Simulation summary

Pd$_4$Au in I4/mmm, No. 139 | PET-MAD-S 1.6 (machine-learned potential) | V/N 15.5 Å3/atom
AuCuSbTe in R$\bar{3}$m, No. 166 | r²SCAN | V/N 23.8 Å3/atom
ZnPtSr$_2$ in R3m, No. 160 | r2SCAN+rVV10 | V/N 32.5 Å3/atom
SrPd2ZnGa in I-4m2 | r²SCAN | V/N 20.1 Å3/atom
SrAg5 in F-43m, at 0.5 GPa | HSE | V/N 21.4 Å3/atom; vs experimental value: SrAg5 (P6/mmm) at ambient pressure: volume = 21.29 Å³/atom (diffraction)
Zr3SnO in Cmcm | r²SCAN | V/N 18.2 Å3/atom
Co$_3$Fe in Imma, No. 74 | r²SCAN | V/N 11.2 Å3/atom
Sr$_6$AsN in C2/m, No. 12, -1% [100] uniaxial strain | r²SCAN | V/N 39.9 Å3/atom
MoW$_2$Ta$_2$ in I4mm, No. 107 | SevenNet-l3i5 (machine-learned potential) | V/N 16.8 Å3/atom
SnAu$_2$Mg$_7$ in I4/mmm, No. 139 | r²SCAN | V/N 21.7 Å3/atom
VAlO$_4$ in I4$_1$/amd, No. 141 | MS2 | V/N 11.0 Å3/atom
GaRh$_5$CoMo in Pmmm, No. 47 | SevenNet-l3i5 (machine-learned potential) | V/N 14.0 Å3/atom
Na2Pd2PaS4 in C2/m | r²SCAN | V/N 20.5 Å3/atom
SnRh$_2$Ba in R$\bar{3}$m, No. 166 | r²SCAN | V/N 25.3 Å3/atom
ThCr2Si2-type Co$_2$SrSi$_2$ | SOGGA | V/N 15.7 Å3/atom
AgPdSn in Imm2 | GGA-PBEsol | V/N 17.6 Å3/atom
TbNaO$_2$ in I4$_1$/amd, No. 141, (001) in-plane biaxial strain of -0.5% | r²SCAN | V/N 13.7 Å3/atom
Mg$_3$SbP in Pba2, No. 32 | r2SCAN+rVV10 | V/N 25.1 Å3/atom
SnMgO$_3$ in P2$_1$/m, No. 11, (001) in-plane biaxial strain of +3% | rVV10 | V/N 14.7 Å3/atom
MgCu2SiTe3S in Pc | PBEsol+D3(BJ) | V/N 23.8 Å3/atom
Mn$_5$Si$_3$O$_{12}$ in Ia$\bar{3}$d, No. 230 | GGA-PBEsol | V/N 10.2 Å3/atom; vs experimental value: volume = 10.40 Å³/atom (diffraction)
Bi$_2$Se$_3$ in R$\bar{3}$c, No. 167 | r²SCAN | V/N 31.5 Å3/atom; vs experimental value: Bi2Se3 (R-3m): volume = 28.38 Å³/atom (diffraction)
rhombohedral FeBiO$_3$ | SCAN+rVV10 | V/N 12.2 Å3/atom; vs experimental value: volume = 12.40 Å³/atom (10 K, diffraction)
Dy5S7 in C2/m | r²SCAN | V/N 22.7 Å3/atom